compound & symmetry & method & heat capacity at constant pressure at 300 K by a learned potential [J/(mol K)] & experiment \\
\hline
orthorhombic HfTi$_2$B$_4$ & Immm & PET-OMAD, quasi-harmonic to first order, at constant pressure (on a structure that the potential relaxed and DFT didn't) & 123.9 & - \\
LiCu3Zn2 & P-3m1 & PET-OMAD, quasi-harmonic to first order, at constant pressure, on a structure that the potential relaxed and DFT didn't & 144.0 & - \\
monoclinic AlTaO$_4$ & C2/m & PET-OMAD, quasi-harmonic to first order, at constant pressure (on a structure that the potential relaxed and DFT didn't) & 107.4 & heat capacity 97.08 J/(mol K) (polycrystal, 273 K, DSC) \\
Cs2Mo3Sb3 & P-6m2 & a learned potential, quasi-harmonic to first order, at constant pressure, on a structure that the potential relaxed and DFT didn't & 196.0 & - \\
monoclinic Pr$_2$MgCu$_6$ & C2/m & a learned potential, quasi-harmonic to first order, at constant pressure, on a structure that the potential relaxed and DFT didn't & 221.4 & - \\
hexagonal Sc$_2$CSb & P6$_3$/mmc & a learned potential, quasi-harmonic to first order, at constant pressure, on a structure that the potential relaxed and DFT didn't & 86.4 & - \\
tetragonal LuCuBC & P4/nmm & a learned potential, quasi-harmonic to first order, at constant pressure, on a structure that the potential relaxed and DFT didn't & 79.6 & - \\
Hf3AlN & Cmcm & PET-OMAD, quasi-harmonic to first order, at constant pressure (on a structure that the potential relaxed and DFT didn't) & 111.0 & Hf3AlN (phase not stated): heat capacity 124 J/(mol K) (ceramic, 298 K) \\
tetragonal YRuSi$_3$ & I4mm & PET-OMat, quasi-harmonic to first order, at constant pressure (on a structure that the potential relaxed and DFT didn't) & 113.5 & - \\
tetragonal ZrNbSi & I4/mmm & PET-OMAD, quasi-harmonic to first order, at constant pressure (on a structure that the potential relaxed and DFT didn't) & 68.4 & - \\
orthorhombic NbNiB & Pnma & a learned potential, quasi-harmonic to first order, at constant pressure, on a structure that the potential relaxed and DFT didn't & 61.5 & - \\
orthorhombic Au$_2$Al & Pnma & a learned potential, quasi-harmonic to first order, at constant pressure, on a structure that the potential relaxed and DFT didn't & 73.8 & - \\